Computed values

DFT (r2SCAN) run on VSn₂ (space group Fddd) finished: volume = 21 Å³/atom [experiment: volume = 20.24 Å³/atom (diffraction)]
DFT (r2SCAN) run on Li2ScBiTe4 (space group P2/m) finished: lowest optical phonon at the zone centre (negative if imaginary) = 37.30 cm⁻¹
DFT (r2SCAN) run on Li2BaZn2Si2 (space group R-3m) finished: absorption of a small sphere in water (400 to 700 nm) = 10 μm²/μm³, absorption of a small sphere in water (700 to 1350 nm) = 6.8 μm²/μm³
DFT-LDA run on MnPt (platinum manganese) (space group Pmma) (remark: not the ground state; doubtful: it relaxed to a cell whose proportions differ from the given one's by over 8%) finished: formation energy = -0.1 eV/atom
r2SCAN+U+rVV10 run on Rb2WBr4Cl2 (space group C2/m) finished: field gradient Vzz (Rb) = 0.74 ×10²¹ V/m², field gradient's asymmetry (Rb) = 0.77, quadrupole coupling size (Rb) = 2.38 MHz, highest NQR line (Rb) = 1.30 MHz, field gradient Vzz (W) = 25.2 ×10²¹ V/m², field gradient's asymmetry (W) = 0.71
DFT (PBEsol) run on Y₂ScAlN₄ (space group C2/m), Zr_{Y} defect, 1 in 8 finished: substitution energy = -0.8 eV
r2SCAN+rVV10 run on Tl9InTe6 (space group I4/m) finished: states at the Fermi level = 0.016 per eV per atom
DFT (PBEsol) run on In₃GaP₂Sb₂ (space group C2), +1% biaxial strain in the (100) plane finished: lowest optical phonon at the zone centre (negative if imaginary) = 49.60 cm⁻¹
DFT (r2SCAN) run on Sr2Al3Ge (space group Pmm2) finished: mean interband ε2 from 800 to 2500 nm = 9.6
r2SCAN+U run on Bi₂CuIrO₈ (space group Cmmm) finished: site moments (Cu) = 0.65 μB, site moments (Ir) = 0.58 μB
HSE06 + spin-orbit coupling run on ZnGa₂GeN₄ (space group I-42m), conduction electrons finished: Seebeck coefficient at 300 K (doping 1e+18 per cm³) = -290 μV/K, Seebeck coefficient at 300 K (doping 1e+19 per cm³) = -118 μV/K, Seebeck coefficient at 300 K (doping 1e+20 per cm³) = -31 μV/K
r2SCAN+rVV10 run on La₄PTeSe₂ (space group P2/m) finished: volume = 29 Å³/atom